Laboratory data

By experiment, one obtains for FeV (CsCl type, Pm-3m, 2 atoms per cell) a unit-cell volume of 25 Å³.
Measurements on BaSnF4 (tetragonal, P4/nmm, 12 atoms per cell, powder, precipitated and leached in water, crystallites about 14 by 46 nm, X-ray diffraction) yield a unit-cell volume of 212 Å³.
Measurements on Ca (Fm-3m, 4 atoms per cell) yield a unit-cell volume of 175 Å³.
Measurements on KF (Fm-3m, Z = 4, 298 K) yield a unit-cell volume of 153 Å³.
By experiment, one obtains for NaBPt3 (P6/mmm, 10 atoms per cell, diffraction) a unit-cell volume of 147 Å³.
By experiment, one obtains for Cu (fcc, Fm-3m, 4 atoms per cell, 298 K) a unit-cell volume of 47 Å³.
Measurements on PrN (NaCl type, Fm-3m, Z = 4) yield a unit-cell volume of 138 Å³.
Measurements on YBa2Cu3O6 (tetragonal, P4/mmm, 12 atoms per cell, nominal formula) yield a unit-cell volume of 176 Å³.
By experiment, one obtains for ZnS (wurtzite, P63mc, Z = 2, 300 K) a unit-cell volume of 79 Å³.
Measurements on H5C6N5 (P-1, Z = 2, 293 K, diffraction) yield a unit-cell volume of 328 Å³.
By experiment, one obtains for Rb2HgC4N4 (R-3c, hexagonal axes, 132 atoms per cell, diffraction) a unit-cell volume of 3280 Å³.
By experiment, one obtains for ErSi2 (I41/amd, 12 atoms per cell) a unit-cell volume of 211 Å³.
Measurements on C6H11O2N (P21/c, Z = 4, 293 K, diffraction) yield a unit-cell volume of 668 Å³.
By experiment, one obtains for Cs3Cr2I9 (P63/mmc, 28 atoms per cell, diffraction) a unit-cell volume of 1130 Å³.
By experiment, one obtains for NiSe2 (pyrite, Pa-3, 12 atoms per cell) a unit-cell volume of 212 Å³.
By experiment, one obtains for Co2B (tetragonal, I4/mcm, Z = 4) a unit-cell volume of 106 Å³.
By experiment, one obtains for BiFeO3 (R3c, R3c, hexagonal axes, 30 atoms per cell, ceramic, 298 K, XRD Rietveld refinement) a unit-cell volume of 373 Å³.
Measurements on ZrCuSiAs (P4/nmm, 8 atoms per cell) yield a unit-cell volume of 129 Å³.
Measurements on TlYb (CsCl type, Pm-3m, 2 atoms per cell, 298 K) yield a unit-cell volume of 56 Å³.
Measurements on IrTe2 (shuangfengite, P-3m1, Z = 1) yield a unit-cell volume of 72 Å³.
By experiment, one obtains for FeSi (B20, P213, Z = 4, powder, mechanically alloyed, formed alongside B2 Fe(Al,Si)) a unit-cell volume of 91 Å³.
Measurements on CsTb2Ag3Te5 (Cmcm, Z = 4, 293 K, diffraction) yield a unit-cell volume of 1370 Å³.
By experiment, one obtains for AgAuZn2 (L2_1 Cu2MnAl type, Fm-3m, Z = 4, slow cooled to room temperature) a unit-cell volume of 249 Å³.
By experiment, one obtains for Li2TeMoO6 (P21/c, 40 atoms per cell, 293 K, diffraction) a unit-cell volume of 487 Å³.
By experiment, one obtains for TbNiB4 (I4/mmm, Z = 8, 298 K) a unit-cell volume of 487 Å³.
Measurements on Ba3Cu3Sc4O12 (tetragonal, I4/mcm, 88 atoms per cell, 2 K, neutron powder diffraction) yield a unit-cell volume of 1190 Å³.
Measurements on CuCrO2 (mcconnellite, R-3m, hexagonal axes, Z = 3, powder, microwave fired, XRD) yield a unit-cell volume of 130 Å³.
By experiment, one obtains for NaMg3Al6(BO3)3Si6O18(OH)4 (tourmaline, R3m, hexagonal axes, Z = 3) a unit-cell volume of 1600 Å³.
Measurements on C13H8N3 (P-1, Z = 2, 299 K, diffraction) yield a unit-cell volume of 553 Å³.
Measurements on Al4Bi2O9 (Pbam, 30 atoms per cell, diffraction) yield a unit-cell volume of 357 Å³.
By experiment, one obtains for PtS (tetragonal, P42/mmc, 4 atoms per cell, X-ray diffraction) a unit-cell volume of 74 Å³.
Measurements on IrAl (B2, Pm-3m, Z = 1) yield a unit-cell volume of 26 Å³.